According to DFT (LDA), C₂TaZr [P4/mmm] (1/1 superlattice) has a mean density of states in a window of roughly ±0.4 eV centred on E_F of 0.281 states/eV per atom. At the MACE-MPA-0 (machine-learned potential) level, GeN₈Si₅ [Pm] (-2.25% biaxial strain parallel to (100)) shows an E_strain of 15.95 meV atom⁻¹ and an avg. in-plane stress (+ = tension) of -10.73 GPa. At the DFT-r2SCAN level, Hf₃O₈Ti [Fmm2] shows a calculated smallest direct band-gap energy E_g,dir of 4.00 eV. At the r2SCAN+U level, Cs2MnFeO4 [I-4] shows a total magnetic moment per atom of 0.12 μ_B/atom. According to DD-r2SCANH with spin-orbit coupling, Nowotny–Juza LiNZn has a calculated energy gap of 2.18 eV. In experiments on it, the band gap is 1.91 eV (at an unstated temperature). At the DFT-PBE level, F₃LiNa₂ [P3̄m1] (+1% biaxial strain parallel to (0001)) shows a wavenumber of the lowest-lying optical phonon at the Brillouin zone centre (negative if imaginary) of 103.5 cm^-1. At the DFT-r2SCAN level, Ru₂SiZr [Fm3̄m] shows a ρ of 9.06 g/cm3 and an E_coh of 6.53 eV per atom. According to a calculation of effective masses (r2SCAN on HSE06's structure, without spin-orbit coupling), LaInO3 [R3c] has an avg. m_h* of 3.31 m_0, an electron density-of-states effective mass of 0.48 m_0, a lightest principal electron mass of 0.39 m_0, a largest principal value of the conduction-band effective mass tensor of 0.55 m_0, a vertical energy gap from the conduction band edge to the next band up of 1.43 eV and a hole density-of-states effective mass of 11.83 m_0.